Measurements on Y2Fe2Si2C (C2/m) find a Sommerfeld coefficient of 16.31 mJ/(mol K²) (from 2 to 17 K, from the heat capacity). Y2Fe2Si2C (C2/m, No. 12) was studied in DFT (r2SCAN), where its energy above the convex hull equals 0.0 meV/atom, its cohesive energy equals 5.55 eV/atom, its DOS at E_F equals 0.33 per eV per atom, its bare linear specific-heat coefficient γ_b equals 5.39 mJ/(mol K²) and its mass density equals 5.41 g/cm^3. Sr4Ru3O10 (Cmce, No. 64) was studied in DFT (r2SCAN), where its C_V at 50 K equals 65 J/(mol K), its C_V at 100 K equals 167 J/(mol K), its C_V at 200 K equals 292 J/(mol K), its C_V at 298 K equals 348 J/(mol K), its C_V at 600 K equals 401 J/(mol K) and its C_V at 1000 K equals 415 J/(mol K). Within PBEsol+DMFT, SrRuAl2 (Cmcm, No. 63) is found to have a Sommerfeld constant of 7.716 mJ/(mol K²). Ta3V2Ni (Cmmm, No. 65) was studied in PBEsol+DMFT, where its Sommerfeld constant equals 22.614 mJ/(mol K²). Within DFT (r2SCAN), KGa (Pnma) is found to have an energy above the convex hull of 74 meV/atom, a cohesive energy of 1.96 eV/atom, a DOS at E_F of 0.27 per eV per atom, a bare linear specific-heat coefficient γ_b of 1.26 mJ/(mol K²) and a mass density of 2.52 g/cm^3. Within PBEsol+DMFT, L12 TaRh3 is found to have a Sommerfeld constant of 5.300 mJ/(mol K²). Within DFT (r2SCAN), Ag5Au6Bi (Immm, No. 71) is found to have an energy above the convex hull of 52 meV/atom, a cohesive energy of 3.11 eV/atom, a DOS at E_F of 0.28 per eV per atom, a bare linear specific-heat coefficient γ_b of 7.8 mJ/(mol K²), a mass density of 14.52 g/cm^3 and a heat of formation with spin-orbit effects included of 0.002 eV/atom. Within r2SCAN, harmonic, Fe3Co4Si (I4/mmm) is found to have a ratio of the frequencies just above and just below the lowest phonon gap in r2SCAN (1 for a gapless spectrum) of 1, a vibrational zero-point energy at the r²SCAN level of 45.2 meV/atom and a vib. entropy (298 K, r2SCAN) of 186.4 J/(mol K). Within r2SCAN+U+rVV10, Mn(OH)Cl (Pnma) is found to have a C_V at 50 K of 17.6 J/(mol K), a C_V at 100 K of 38.8 J/(mol K), a C_V at 200 K of 62.4 J/(mol K), a C_V at 298 K of 74.0 J/(mol K), a C_V at 600 K of 86.0 J/(mol K) and a C_V at 1000 K of 90.4 J/(mol K). The (10-10) surface of Ti3TaIn2 (P-3m1, No. 164) (12.1 Å film) was studied in PBEsol+DMFT, where its Sommerfeld constant equals 18.492 mJ/(mol K²). Within r2SCAN+DMFT at 600 K with a fixed double counting, Fe6PdCuAl8 (P4/mmm, No. 123) is found to have a magnetic-ion contribution to the states at the poorer edge of the DMFT gap (0 if there is no gap or a wide band sets it) of 0.00 % and an electronic heat capacity coefficient by DMFT of 56 mJ/(mol K²). Within PBEsol+DMFT, Zr2FeAs2 (P6_3/mmc, No. 194) is found to have a Sommerfeld constant of 8.390 mJ/(mol K²). Within DFT (r2SCAN), TaMoCo (Ima2, No. 46) is found to have an energy above the convex hull of 108 meV/atom, a cohesive energy of 6.16 eV/atom, a DOS at E_F of 1.00 per eV per atom, a bare linear specific-heat coefficient γ_b of 7.08 mJ/(mol K²), a mass density of 12.75 g/cm^3 and a heat of formation with spin-orbit effects included of -0.059 eV/atom. Within PBEsol+DMFT, FePtNiSi3 (Pmm2, No. 25) is found to have a Sommerfeld constant of 11.382 mJ/(mol K²). Within PBEsol+DMFT, TaNbSi (Fmmm, No. 69) is found to have a Sommerfeld constant of 3.885 mJ/(mol K²). In the lab, YCoC (P42/mmc) shows a Sommerfeld coefficient of 14.01 mJ/(mol K²). Within DFT (r2SCAN), YCoC (P4/mmm, No. 123) is found to have an energy above the convex hull of 67 meV/atom, a cohesive energy of 5.79 eV/atom, a DOS at E_F of 0.34 per eV per atom, a bare linear specific-heat coefficient γ_b of 2.43 mJ/(mol K²) and a mass density of 5.77 g/cm^3. Within r2SCAN+U, BaNi(SeO4)2 (R-3) is found to have a C_V at 50 K of 49 J/(mol K), a C_V at 100 K of 109 J/(mol K), a C_V at 200 K of 181 J/(mol K), a C_V at 298 K of 222 J/(mol K), a C_V at 600 K of 272 J/(mol K) and a C_V at 1000 K of 288 J/(mol K). When Nb3Ge (Pm-3n) is measured, the Sommerfeld coefficient is 30 mJ/(mol K²) (A15). Within PBEsol+DMFT, A15 Nb3Ge (Pm-3n) is found to have a Sommerfeld constant of 17.600 mJ/(mol K²). SnNb2O6 (R3m, No. 160) was studied in DFT (r2SCAN), where its vib. entropy (50 K) equals 18.9 J/(mol K), its vib. entropy (100 K) equals 55.8 J/(mol K), its vib. entropy (200 K) equals 133.2 J/(mol K), its vib. entropy (298 K) equals 197.1 J/(mol K), its vib. entropy (600 K) equals 332.1 J/(mol K) and its vib. entropy (1000 K) equals 441.9 J/(mol K). Co4CuNiAl2 (Cmmm, No. 65) was studied in PBEsol+DMFT, where its Sommerfeld constant equals 78.360 mJ/(mol K²). Within DFT (r2SCAN), Pd2AuGa2 (P4/mbm, No. 127) is found to have an energy above the convex hull of 48 meV/atom, a cohesive energy of 3.94 eV/atom, a DOS at E_F of 0.30 per eV per atom, a bare linear specific-heat coefficient γ_b of 3.55 mJ/(mol K²), a mass density of 11.86 g/cm^3 and a heat of formation with spin-orbit effects included of -0.476 eV/atom. AgAu8Ga2 (C2/m, No. 12) was studied in DFT (r2SCAN), where its energy above the convex hull equals 32 meV/atom, its cohesive energy equals 3.34 eV/atom, its DOS at E_F equals 0.23 per eV per atom, its bare linear specific-heat coefficient γ_b equals 5.8 mJ/(mol K²), its mass density equals 15.85 g/cm^3 and its heat of formation with spin-orbit effects included equals -0.077 eV/atom. Within r2SCAN+rVV10, Ba2Sn3S8 (C2/m, No. 12) is found to have a vib. entropy (50 K) of 57 J/(mol K), a vib. entropy (100 K) of 155 J/(mol K), a vib. entropy (200 K) of 320 J/(mol K), a vib. entropy (298 K) of 434 J/(mol K), a vib. entropy (600 K) of 651 J/(mol K) and a vib. entropy (1000 K) of 815 J/(mol K). CaTe3O8 (C2/c, No. 15) was studied in DFT (r2SCAN), where its vib. entropy (50 K) equals 17 J/(mol K), its vib. entropy (100 K) equals 59 J/(mol K), its vib. entropy (200 K) equals 152 J/(mol K), its vib. entropy (298 K) equals 234 J/(mol K), its vib. entropy (600 K) equals 414 J/(mol K) and its vib. entropy (1000 K) equals 559 J/(mol K).